Measured properties

formula, source, unit cell volume [Å³]
"LaF3 (P6322, 24 atoms per cell, diffraction)", experimental, 328
"ThMn4Cu3O12 (Im-3, Z = 2, diffraction)", experimental, 398
"LiGeBO4 (I-4, 14 atoms per cell)", experimental, 140
"B5H12NO12 (Aea2, 120 atoms per cell, 93 K, diffraction)", experimental, 1140
"LuN (rocksalt, Fm-3m, Z = 4)", experimental, 108
"CuInSe2 (I-42d, Z = 4, 300 K, powder X-ray diffraction)", experimental, 389
"GdRh3B (Pm-3m, 5 atoms per cell, powder)", experimental, 73
"LiGaSi2O6 (P21/c, Z = 4, 280 K, diffraction)", experimental, 404
"UReB3 (P63/mmc, 10 atoms per cell, diffraction)", experimental, 114
"SmH5Se2O8 (P212121, Z = 4, 293 K, diffraction)", experimental, 770
"NdBO3 (Pnma, Z = 4, diffraction)", experimental, 235
"CeB6 (D2_1, Pm-3m, 7 atoms per cell)", experimental, 71